Calculated properties

* ThCo₂B₂ (Fddd): DFT-r2SCAN volume 13 Å³ per atom
* NiPt₃Al₄ (Im3̄m): EAM (force field) volume 15 Å³ per atom
* LaPtP (I4₁md): r2SCAN+rVV10 volume 21 Å³ per atom
* NaLiAl₂Te₄ (I4̄): r2SCAN+rVV10 volume 32 Å³ per atom
* LiMoTc₂ (Fm3̄m): DFT-r2SCAN volume 14 Å³ per atom
* Ta₄Fe₃ (P6/mmm): DFT-r2SCAN volume 15 Å³ per atom
* SmPt₃B (P4mm): DFT-r2SCAN volume 16 Å³ per atom
* LiCoPO₄ (Pc): r2SCAN+U volume 12 Å³ per atom [lab value: LiCoPO4 (Pnma): volume = 10.11 Å³/atom (300 K, diffraction)]
* LiPdH (Pmmm): DFT-r2SCAN volume 10 Å³ per atom
* 2H-Si, +0.5% strain applied along the [112̄0] axis: modified Tersoff (force field) volume 20 Å³ per atom [lab value: unstrained Si (Fd-3m): volume = 20.02 Å³/atom (300 K, diffraction)]
* TeSe3 (R-3c): DFT-PBEsol volume 24 Å³ per atom
* AlB2-type ZrB₂ (P6/mmm): DFT-r2SCAN volume 10 Å³ per atom [lab value: volume = 10.18 Å³/atom (diffraction)]
* rock-salt CaSe (Fm-3m): vdW-DF-C09 volume 25 Å³ per atom
* GeBrF (P2₁/c): r2SCAN+D4 volume 24 Å³ per atom
* CaPb₂F₆ (P3̄m1): DFT-r2SCAN volume 16 Å³ per atom
* IrPd (P4/mmm): DFT-r2SCAN volume 15 Å³ per atom
* AgO (P6₃/mmc): DFT-PBE volume 14 Å³ per atom [lab value: AgO (C2/c): volume = 13.33 Å³/atom (diffraction)]
* CsRbBr₂ (P4/mmm): r2SCAN+rVV10 volume 36 Å³ per atom
* Li₂Sr₂C₆Se₃ (P3̄m1): r2SCAN+rVV10 volume 18 Å³ per atom
* MoAl₂ (P6/mmm): DFT-PBE volume 15 Å³ per atom
* fluorite-type NiSi₂, 16 GPa: DFT-PBE volume 12 Å³ per atom [lab value: NiSi2 (Fm-3m) at ambient pressure: volume = 13.17 Å³/atom (diffraction)]
* full-Heusler TiRu₂Al: MACE-MPA-0 (machine-learned potential) volume 14 Å³ per atom
* Rb₃Mn₂F₉ (C2): r2SCAN+U volume 16 Å³ per atom
* zinc-blende CdTe (F4̄3m): MACE-MPA-0 (machine-learned potential) volume 37 Å³ per atom [lab value: volume = 34.01 Å³/atom (diffraction)]